{"compound": "RuTl2Cl4F2", "space_group": "C2/m", "method": "r2SCAN+rVV10", "m*_DOS (electrons) [m0]": 9.6, "effective density of states in the conduction band at room temperature [cm⁻³]": 7.5e+20, "CB1–CB2 separation within the CBM spin channel [eV]": 0.00, "effective mass of holes [m0]": 3.3, "DOS effective mass m*_DOS (holes) [m0]": 6.2, "effective density of states at the valence band edge at room temperature [cm⁻³]": 3.9e+20}
{"compound": "apatite-type Mn3Ba5O12F", "method": "r2SCAN+U", "electron mass parallel to the c-axis [m0]": 6.2}
{"compound": "GaBi", "space_group": "P4/nmm", "method": "r2SCAN+rVV10", "optical absorption per unit volume of a small spherical particle in water between 400 and 700 nm [μm²/μm³]": 8.7, "optical absorption per unit volume of a small spherical particle in water between 700 and 1350 nm [μm²/μm³]": 2.3}
{"compound": "VZn2N3", "space_group": "Cmc21", "system": "N-on-Zn antisite defect (N_Zn), atomic chemical potentials pinned by the products of host decomposition", "method": "r2SCAN with HSE06 band edges", "defect formation energy at mid-gap [eV]": 5.32}
{"compound": "Pd2Co3La", "space_group": "Cmmm", "method": "HISS", "volume per atom [Å3/atom]": 17.7}
{"compound": "MnMoNbV", "space_group": "P42/mmc", "method": "SevenNet-l3i5 (machine-learned potential)", "compression modulus [GPa]": 195}
{"compound": "perovskite IrSrO3", "space_group": "Pnma", "method": "DFT (r2SCAN)", "average linear CTE at 100 K [ppm/K]": 2.8, "average linear CTE at 200 K [ppm/K]": 5.2, "average linear CTE at room temperature [ppm/K]": 6.6, "average linear CTE at 400 K [ppm/K]": 7.4, "average linear CTE at 500 K [ppm/K]": 7.8, "average linear CTE at 700 K [ppm/K]": 8.1}
{"compound": "TaAuMg2O6 (11-1) surface", "space_group": "P21/m", "method": "DFT (r2SCAN)", "remark": "perhaps lowered by a distortion", "E_surf [J/m²]": 1.02}
{"compound": "AcDy2Na3Te6", "space_group": "C2/m", "method": "r2SCAN+rVV10", "remark": "4f levels left out", "calculated direct gap Eg^dir [eV]": 2.11, "calculated band gap with SOC [eV]": 1.38, "calculated minimum vertical band gap in the presence of SOC [eV]": 1.97}
{"compound": "Al2Ag8P", "space_group": "C2/m", "method": "DFT-PBEsol", "volume per atom [Å3/atom]": 17.1}
{"compound": "IrMoVTi", "space_group": "F-43m", "method": "PET-OMat-S (machine-learned potential)", "G_Hill [GPa]": 105.0, "E_VRH [GPa]": 272.4, "elastic stiffness constant C11 [GPa]": 413.2, "elastic stiffness constant C12 [GPa]": 129.2, "elastic stiffness constant C44 [GPa]": 85.62, "Poisson's ratio (Voigt–Reuss–Hill average)": 0.297}
{"compound": "HfNaCl14", "space_group": "P1", "method": "r2SCAN+rVV10 shifted to the HSE06 gap", "limiting efficiency of a 0.5-micrometre-thick solar cell based on the direct absorption spectrum [%]": 28.4}
{"compound": "SnZr3N", "space_group": "Cmcm", "method": "DFT (r2SCAN)", "formation enthalpy [eV/atom]": -1.15}
{"compound": "Sn9Al4Sr7", "space_group": "Fmm2", "method": "DFT (r2SCAN)", "average Bader charge of Sr [e]": 1.37, "average Bader charge of Al [e]": 0.85, "average Bader charge of Sn [e]": -1.44}
{"compound": "PuThLa2Se4", "space_group": "P2/m", "method": "hybrid DFT (HSE06)", "calculated band gap [eV]": 0.00}
{"compound": "Ga4BaGe3", "space_group": "P4/mmm", "method": "r2SCAN+SOC", "volume per atom [Å3/atom]": 21.8}
{"compound": "P2Se", "space_group": "Cm", "method": "r2SCAN+rVV10", "electron band mass [m0]": 0.58}
{"compound": "Fe9Se8", "space_group": "P4mm", "method": "hybrid DFT (HSE06)", "calculated band gap [eV]": 1.04}
{"compound": "Sn2SrSe3 (103) surface", "space_group": "Immm", "system": "Sn2SrSe3-terminated, with Sn2SrSe3 beneath", "method": "r2SCAN+rVV10", "E_surf [J/m²]": 0.35}
{"compound": "Y3Sc", "space_group": "Imm2", "method": "DFT (r2SCAN)", "compression modulus [GPa]": 43}
{"compound": "Al3CuP2S2", "space_group": "P-4m2", "method": "DFT (r2SCAN)", "remark": "doubtful", "electron band mass [m0]": 0.41}
{"compound": "Bi5Sn4Ba2", "space_group": "C2/m", "method": "r2SCAN+rVV10", "width of the photon-energy range with hyperbolic dispersion [eV]": 0.00, "average interband dielectric loss factor ε″ over the 800–2500 nm band": 50}
{"compound": "Sr2Sb2O2S3", "space_group": "C2/m", "system": "biaxial ε∥ = -1.2%, (001) plane", "method": "DD-RSH-CAM", "calculated band gap [eV]": 1.80, "observed": "unstrained Sr2Sb2O2S3 (P21/c): band gap = 2.44 eV (powder, diffuse reflectance)"}
{"compound": "P-4m2 Si3Ge(112) [diamond structure (110)] on Pnma PrScO3(100)", "method": "r2SCAN+rVV10 with HSE06 band edges", "remark": "4f levels left out", "valence band discontinuity ΔEv (positive if higher in the film) [eV]": 3.73, "conduction band discontinuity ΔEc (positive if higher in the film) [eV]": -1.51}